Calculations on LiMn2CuP2 (space group P-4m2) with DFT (r2SCAN) yield a net moment of 0.00 μB per atom.
With PBE0, we obtain for aluminum orthophosphate (AlPO4) (space group I-4, no. 82) a calculated band gap of 8.30 eV. As measured, AlPO4 (phase not stated) has an optical gap of 8.1 eV.
Calculations on TlSiH2Br (space group P21/m, no. 11) with r2SCAN+rVV10 yield a density of 4.56 g/cm³, an energy above competing phases of 64 meV/atom and a cohesive energy of 2.98 eV/atom.
With DFT (r2SCAN), we obtain for beta-cuprous iodide (space group P-3m1, no. 164) a density-of-states mass of the electrons of 0.26 mₑ, an electron mass in the lightest direction of 0.19 mₑ, an electron mass in the heaviest direction of 0.32 mₑ, an electrons' distance to the next band at their edge of 1.50 eV, a density-of-states mass of the holes of 4.16 mₑ and a hole mass in the lightest direction of 2.22 mₑ. In the lab, CuI (F-43m) shows an electron mass of 0.33 m_e. In the lab, CuI (γ, F-43m) shows a hole mass of 1.4 m_e.
With HSE06+D3, we obtain for uranyl selenate (UO2(SeO4)) (space group P21/c, no. 14) a calculated band gap of 4.59 eV.
Calculations on ordered Sc0.5In0.5N (space group R-3m, no. 166) ((10-10) biaxial strain, ε = -2.4%) with DFT-PBEsol yield a longitudinal speed of sound in a polycrystal of 7.583 km/s, a transverse speed of sound in a polycrystal of 4.283 km/s and an elastic Debye temperature of 629.1 K.
With DFT-PBE, we obtain for LiBaAuBiP (space group P4/nmm) a volume of 25.0 Å³ per atom.
With BSE on r2SCAN, we obtain for sulphuryl chloride (SO2Cl2) (space group Fdd2, no. 43) (element: O) a depth of the O K edge's first peak under the conduction band by the Bethe-Salpeter equation of 3.7 eV and a linear dichroism of the O K edge of 4.173 Mb.
Calculations on ZrSnS4 (space group C2/m, no. 12) with PBE+D3(BJ) yield an energy of formation of -1.05 eV per atom.
With r2SCAN+D4, we obtain for nitronium hexafluorobromate ((NO2)BrF6) (space group R-3, no. 148) a density of 2.99 g/cm³ and an energy above competing phases of 8 meV/atom.
Calculations on NaAuHfTe3 (space group P21/m, no. 11) with DFT (r2SCAN) yield a density of 7.70 g/cm³ and a cohesive energy of 3.75 eV/atom.
With DFT-PBEsol, we obtain for BaCu2S2 (space group I4/mmm, no. 139) a lattice constant a of 3.840 Å, a lattice constant c of 12.41 Å, a density of 5.965 g/cm³, a mean distance to the nearest neighbour of 2.534 Å, a shortest distance from Cu to its first shell of neighbours of 2.364 Å and a longest distance from Cu to its first shell of neighbours of 2.364 Å. Measurements on it find a = 3.91 Å.
Calculations on ordered CuI0.5Br0.5 (space group P3m1, no. 156) with r2SCAN+D4 yield a density of 5.71 g/cm³ and an energy above competing phases of 42 meV/atom.
Calculations on Ag2TiF7 (space group P21) with the learned potential PET-MAD, at its own relaxed structure and not DFT's yield a volume in a learned potential, at its own relaxed structure of 14.17 Å³ per atom, a formation energy in a learned potential, at its own relaxed structures of -2.471 eV per atom and an energy above rivals in a learned potential, at its own relaxed structures of 0.0 meV per atom.
With r2SCAN+U, we obtain for MgMn2(BO3)2 (space group P21212, no. 18) a volume of 10.1 Å³ per atom.
With DD-r2SCANH with spin-orbit coupling, we obtain for LuY(BO3)2 (space group R-3) an excess of the least direct gap over the band gap by DD-r2SCANH of 0.23 eV.
With DFT-PBEsol, we obtain for the (11-20) facet of Ni3Ge2 (space group P-6m2, no. 187) (slab thickness = 7.7 Å) a work function of 4.91 eV.
Calculations on Ga2AsSb deformed to −2% strain with golden rule on k·p from HSE with spin-orbit coupling, exact exchange interpolated by composition yield a radiative coefficient B of 1.26 10⁻¹⁰ cm³/s.
Calculations on BaPd(SeO3)2 (space group C2/m, no. 12) with DFT (r2SCAN) yield a net moment of 0.00 μB per atom.
Calculations on MnTcO3 (space group R3c, no. 161) (double counting: following, kelvin: 600) with PBEsol+DMFT at 600 K yield a magnetic ions' share of the states at the poorer edge of the gap by DMFT, taken as 0 if there is no gap or a wide band sets it of 66 %.
With DFT-PBE, we obtain for TaRhCo2 (space group P4/mmm, no. 123) an elastic constant C13 of 176.8 GPa, an elastic constant C33 of 372.3 GPa, an elastic constant C44 of 177.2 GPa, a Poisson's ratio (Hill average) of 0.265, a longitudinal speed of sound in a polycrystal of 5.838 km/s and a transverse speed of sound in a polycrystal of 3.299 km/s.
With DFT (r2SCAN), we obtain for Mn(NH2)2 (space group C2/m, no. 12) a density of 2.14 g/cm³, an energy above competing phases of 34 meV/atom and a cohesive energy of 3.53 eV/atom.
With PET-OMAD-S (machine-learned potential), we obtain for ordered Ga0.5Al0.5P0.25As0.75 (space group P-4m2, no. 115) ((001) biaxial strain, ε = -0.5%) an energy relative to the unstrained cell of 0.360 meV/atom and a mean in-plane stress, positive in tension of -0.525 GPa.
Calculations on ReMn2Ir3 (space group P4/mmm) with DFT (r2SCAN) yield an energy of formation of -0.39 eV per atom.
With DFT-PBE, we obtain for NbWSi4 (space group P4/mmm) a density of states within about 0.2 eV of the Fermi level of 0.244 states/eV per atom.
With r2SCAN+rVV10, we obtain for Cs2PdS2 (space group Immm, no. 71) a density of 5.08 g/cm³, an energy above competing phases of -42 meV/atom and a cohesive energy of 3.52 eV/atom.
With DFT (r2SCAN), we obtain for LaRhZn (space group Pnma, no. 62) an energy of formation of -0.70 eV per atom.
With r2SCAN+rVV10, we obtain for BiTaSe2 (space group P-6m2, no. 187) a calculated band gap of 0.00 eV.
With the RPA on formation and cohesion (on PBEsol's orbitals), we obtain for rubidium metaperiodate (RbIO4) (space group I41/a, no. 88) a cohesive energy by the RPA of 2.66 eV per atom.
With DFT (r2SCAN), we obtain for tetragonal double perovskite Sr2NiOsO6 a density of 7.16 g/cm³, an energy above competing phases of -34 meV/atom, a cohesive energy of 5.42 eV/atom and a states at Fermi level of 0.46 per eV per atom.
With DFT (r2SCAN), we obtain for B2 ScAl a shear modulus of 47 GPa and a Young's modulus of 118 GPa.
Calculations on Zr2FeP2 (space group P63/mmc) (no spin) with DFT (r2SCAN) yield a density of 6.28 g/cm³, a cohesive energy of 5.66 eV/atom and a states at Fermi level of 0.394 per eV per atom.